Simulation summary

- titanium monoselenide (TiSe) (P63/mmc): PBEsol+DMFT electronic heat capacity coefficient γ 3.616 mJ/(mol K²)
- Zr4TlC2 (Cmcm): r2SCAN, quasi-harmonic to first order, at constant pressure, with the electrons' part, if any heat capacity at constant pressure at 300 K by r2SCAN 154.7 J/(mol K)
- HfZr5In3 (P63/mcm): r2SCAN meta-GGA energy above hull 21 meV/atom, cohesive energy 4.98 eV/atom, states at Fermi level 1.05 per eV per atom, unenhanced Sommerfeld coefficient 22.14 mJ/(mol K²), density 8.12 g/cm³, formation energy with spin-orbit coupling -0.315 eV/atom
- Ce2Ir7 (R-3m): r2SCAN meta-GGA energy above hull 9 meV/atom, cohesive energy 7.00 eV/atom, states at Fermi level 0.90 per eV per atom, unenhanced Sommerfeld coefficient 19.17 mJ/(mol K²), density 16.99 g/cm³, formation energy with spin-orbit coupling -0.587 eV/atom
- Pb2InI5 (I4/mcm): r2SCAN+rVV10 isochoric heat capacity (50 K) 155.2 J/(mol K), isochoric heat capacity (100 K) 186.4 J/(mol K), isochoric heat capacity (200 K) 196.0 J/(mol K), isochoric heat capacity (298 K) 197.6 J/(mol K), isochoric heat capacity (600 K) 199.2 J/(mol K), isochoric heat capacity (1000 K) 199.2 J/(mol K)
- LaMn2Si2 (I4/mmm): r2SCAN meta-GGA energy above hull 0.0 meV/atom, cohesive energy 4.58 eV/atom, states at Fermi level 0.58 per eV per atom, unenhanced Sommerfeld coefficient 6.85 mJ/(mol K²), density 5.48 g/cm³
- Ag2Au4Ga (C2/m): r2SCAN meta-GGA energy above hull 72 meV/atom, cohesive energy 3.22 eV/atom, states at Fermi level 0.27 per eV per atom, unenhanced Sommerfeld coefficient 4.48 mJ/(mol K²), density 14.23 g/cm³, formation energy with spin-orbit coupling -0.043 eV/atom
- Hf2TaRh5 (Pbam): r2SCAN meta-GGA energy above hull 0.0 meV/atom, cohesive energy 6.84 eV/atom, states at Fermi level 0.32 per eV per atom, unenhanced Sommerfeld coefficient 6.08 mJ/(mol K²), density 13.77 g/cm³, formation energy with spin-orbit coupling -0.862 eV/atom
- Ca3Cu6Zn2 (Im-3m): r2SCAN meta-GGA energy above hull 34 meV/atom, cohesive energy 3.10 eV/atom, states at Fermi level 0.47 per eV per atom, unenhanced Sommerfeld coefficient 12.3 mJ/(mol K²), density 5.49 g/cm³
- CrSi2-type niobium digermanide: r2SCAN with the coupling to phonons Sommerfeld coefficient γ in r2SCAN, with any correction for spin-orbit coupling 7.04 mJ/(mol K²); vs measured: Sommerfeld coefficient 7.35 mJ/(mol K²) (by heat capacity, on a single crystal)
- Co2NiAg (I4/mmm): PBEsol+DMFT electronic heat capacity coefficient γ 112.80 mJ/(mol K²)
- Ba3Bi2ScO9 (P-3m1): r2SCAN meta-GGA energy above hull 25 meV/atom, cohesive energy 5.11 eV/atom, states at Fermi level 0.14 per eV per atom, unenhanced Sommerfeld coefficient 4.8 mJ/(mol K²), density 7.33 g/cm³, formation energy with spin-orbit coupling -2.361 eV/atom
- V2CN (P-6m2): PBEsol+DMFT electronic heat capacity coefficient γ 7.336 mJ/(mol K²)
- Ti3GaC (Pmmn): r2SCAN meta-GGA energy above hull 89 meV/atom, cohesive energy 5.57 eV/atom, states at Fermi level 0.48 per eV per atom, unenhanced Sommerfeld coefficient 5.65 mJ/(mol K²), density 5.32 g/cm³
- NbIrIn (P-62m): r2SCAN meta-GGA energy above hull 61 meV/atom, cohesive energy 5.68 eV/atom, states at Fermi level 0.40 per eV per atom, unenhanced Sommerfeld coefficient 2.85 mJ/(mol K²), density 12.86 g/cm³, formation energy with spin-orbit coupling -0.360 eV/atom
- CuInTiSe3 (Cmcm): r2SCAN meta-GGA energy above hull 87 meV/atom, cohesive energy 3.88 eV/atom, states at Fermi level 0.09 per eV per atom, unenhanced Sommerfeld coefficient 1.20 mJ/(mol K²), density 5.93 g/cm³